DFT results

At the r2SCAN+D4 level, LuZnCCl [P-3m1] shows a calculated band-gap energy of 2.14 eV. According to r²SCAN, thorium oxytelluride [P4/nmm] has a calculated band-gap energy of 1.10 eV. In experiments on ThOTe (P4/nmm), the optical gap is 1.45 eV (at an unstated temperature, by optical absorption, on a single crystal). According to BEEF-vdW, Na2BaPb [F-43m] has a calculated band-gap energy of 0.00 eV. According to HSE06@PBE, YGaN2 [P-4m2] ((110) in-plane biaxial strain of -0.75%) has a calculated band-gap energy of 1.56 eV. At the DD-r2SCANH with spin-orbit coupling level, double perovskite Ba2ScTaO6 shows a calculated band-gap energy of 5.45 eV. When it is measured, the band gap is 4.66 eV (powder, diffuse reflectance). According to r²SCAN, LaY3O6 [R-3m] has a calculated band-gap energy of 0.36 eV. At the HSE level, RbAuTiTe3 [P21/m] shows a calculated band-gap energy of 0.37 eV. At the HSE level, alpha-zirconium nitride chloride shows a calculated band-gap energy of 2.91 eV. When ZrNCl (R-3m) is measured, the band gap is 2.5 eV. At the GGA-PBEsol level, Pt2Al3 [P-3m1] (at p = 5 GPa) shows a calculated band-gap energy of 0.00 eV. At the an optimally tuned hybrid level, KBF2(OH)2 [P212121] shows a calculated band-gap energy of 11.17 eV. According to GGA-PBE, 24R-silicon carbide has a calculated band-gap energy of 1.74 eV. In experiments on it, the band gap is 2.73 eV (24-layer polytype, optical). According to r2SCANh, MnCrO4 [Pca21] has a calculated band-gap energy of 1.33 eV. At the HSE level, Cs3Ca2Cl7 [I4/mmm] shows a calculated band-gap energy of 6.62 eV. According to GGA-PBE, CsSmMnSe3 [Cmcm] (remark: 4f levels left out) has a calculated band-gap energy of 1.44 eV. At the GLLB-SC level, YAl4BN6 [P3m1] shows a calculated band-gap energy of 4.27 eV. At the GW (G0W0 from r2SCAN) level, y-yttrium pyrosilicate (start: r²SCAN) shows a calculated band-gap energy of 8.16 eV. At the HSE level, Rb2NaPrAs2 [P-4m2] (remark: 4f levels left out) shows a calculated band-gap energy of 1.88 eV. At the LDA level, copper scandium oxide [R-3m] (at the lattice parameters of NaScO2) shows a calculated band-gap energy of 0.68 eV. Experimentally, unstrained CuScO2 (3-layer polytype, R-3m) has an optical gap of 3.88 eV (powder, UV-vis absorption spectra). At the HSE level, Sc4C3 [I-43d] shows a calculated band-gap energy of 1.03 eV. According to GGA-PBE, BaBe2SbAs [P4/mmm] has a calculated band-gap energy of 0.00 eV. At the HSE06@PBE level, ordered Mg0.5Hg0.5Se [Pm] shows a calculated band-gap energy of 1.34 eV. According to HSE, Ba3FeO4 [P63/m] has a calculated band-gap energy of 3.21 eV. At the HSE level, SbIO6 [Pn-3] shows a calculated band-gap energy of 2.75 eV. According to r2SCAN+U+rVV10, Na2VBr2Cl2 [Cmmm] has a calculated band-gap energy of 3.27 eV.